* HgAl4As4S (space group R3m): HSE06 κL along the highest-κL direction (BTE, HSE06, 300 K) 12.75 W/(m·K)
* Li4UPu3Se8 (space group #166): r2SCAN E_hull 0.0 meV per atom, E_coh 4.33 eV atom⁻¹, mass density 6.91 g/cc, formation energy with SOC -1.707 eV atom⁻¹
* CsWBr6 (cesium hexabromotungstate(V)) (space group #166): SevenNet-l3i5 (machine-learned potential) lowest ω_opt(Γ) (< 0 if imaginary) 15.44 cm^-1
* GdScO3 (space group Pnma): r2SCAN cell volume per atom 12.5 Å³ per atom [observed: volume 12.47 Å³/atom (diffraction)]
* TiSi2N4 (space group #164): HSE06 calculated min. direct gap 2.81 eV, mass density 3.50 g/cc
* Cr2Ni5Rh (space group #71): r2SCAN Cr-3d N(EF) per eV per Cr atom 1.08, Ni-3d N(EF) per eV per Ni atom 1.08, Rh-4d N(EF) per eV per Rh atom 1.03
* GaGeSb (space group #164), T = 300 K: r²SCAN+rVV10 frequency at 50% cumulative lattice thermal conductivity for 100 nm grains 65 cm^-1, frequency at 90% cumulative lattice thermal conductivity for 100 nm grains 124 cm^-1
* Cu3Nb2O8 (space group #2), (010) face, 4.8 Å thick layer: HSE06 (remark: not the ground state) surface IP 9.41 eV
* FrFe(SeO4)2 (space group #148): r²SCAN+U absolute local spin moment on Fe including SOC 4.06 μ_B
* Cs2ZnCl5 (space group #123): LDA E_form -1.74 eV atom⁻¹
* YMgPt2 (space group P4/mmm): r2SCAN unscreened Drude plasma frequency ħω_p 6.34 eV, minimum unscreened ħω_p over polarizations 6.12 eV, lowest volume plasmon energy Ep 10.21 eV, plasmonic figure of merit −ε′/ε″ at 633 nm 0.71, solar absorptivity of the opaque material 32 %, VLT (10 nm film) 31 %
* Ti3C2N (space group #71): PBEsol average DOS within approximately ±0.2 eV of the Fermi level 0.262 states/eV per atom
* Mn2TiO6 (space group #162): r²SCAN+U E_form -2.30 eV atom⁻¹
* Zr6ZnN (space group #2): r2SCAN EFG Vzz (Zn) 2.43 ×10²¹ V/m², zinc electric field gradient (EFG) asymmetry parameter 0.24, size of the Zn NMR quadrupolar coupling CQ 7.16 MHz, highest Zn NQR frequency 2.13 MHz, EFG Vzz (N) 1.30 ×10²¹ V/m², nitrogen electric field gradient (EFG) asymmetry parameter 0.87
* Sr2YNbO6 (space group C2/m): HSE06 calculated min. direct gap 4.87 eV, calculated energy gap including spin-orbit interaction 4.80 eV [observed: Sr2YNbO6 (P21/c): band gap 3.9 eV (powder, diffuse reflectance)]
* HfPdPb (space group #216): rSCAN hole effective mass mh* harmonically averaged over directions 0.397 m_0
* hexagonal zinc sulfide, Zn on the S site (ZnS): HSE06 (2+/+) charge transition level above the VBM 1.98 eV, (2+/+) charge transition level below the CBM 1.45 eV, (+/0) charge transition level above the VBM 2.09 eV, (+/0) charge transition level below the CBM 1.34 eV, (0/-) charge transition level above the VBM 2.83 eV, (0/-) charge transition level below the CBM 0.61 eV
* IrSnS (space group P21/c): r²SCAN+SOC hole effective mass mh* harmonically averaged over directions 0.365 m_0
* a-(SiO2)0.765(Al2O3)0.235: r²SCAN+rVV10 (remark: a learned potential made the glass) amorphous limit of thermal conductivity (Cahill–Pohl) at 300 K 1.1 W/(m·K), Cahill-Pohl minimum thermal conductivity at high temperature 1.3 W/(m·K), longitudinal sound speed cL 6.18 km s⁻¹, transverse sound velocity vt 3.57 km s⁻¹
* a-(Al2O3)0.686(B2O3)0.219(CaO)0.095: r²SCAN+rVV10 (remark: a learned potential made the glass) ρ 2.869 g/cc, Young modulus 120.572 GPa, average coordination number of the cations 4.342, bond length averaged over all bonds 1.788 Å, E_form -3.069 eV atom⁻¹
* ordered ZnSe0.75S0.25 (space group #160), holes: HSE06+SOC peak relaxation-time-normalized power factor at 600 K with S at least 100 μV K⁻¹ in absolute value 12 ×10¹⁰ W/(m K² s)
* Li5Au5Ge2 (space group #166): r2SCAN plasma energy ħω_p 4.63 eV, rms Fermi velocity ⟨v_F²⟩^(1/2) 6.72 ×10⁵ m/s, resistivity–mean free path product (ρλ) 17.9 ×10⁻¹⁶ Ω m², lowest plasma frequency ωp 2.76 eV, maximum plasma energy ħω_p 5.33 eV, resistivity scaling figure of merit ρλ for the best axis 14.5 ×10⁻¹⁶ Ω m²
* Fr3HI2 (space group #164): r²SCAN+rVV10 density-of-states mass of conduction electrons 0.45 m_0, effective DOS Nc (T = 300 K) 7.6e+18 per cm³, splitting between the lowest and second-lowest conduction bands 0.78 eV, mh* 11 m_0, valence-band density-of-states effective mass 14 m_0, valence-band effective DOS at 300 K 1.2e+21 per cm³
* BaMnCl5 (space group Cc): r²SCAN+U+rVV10 effective mass of electrons along the crystallographic b axis 1.6 m_0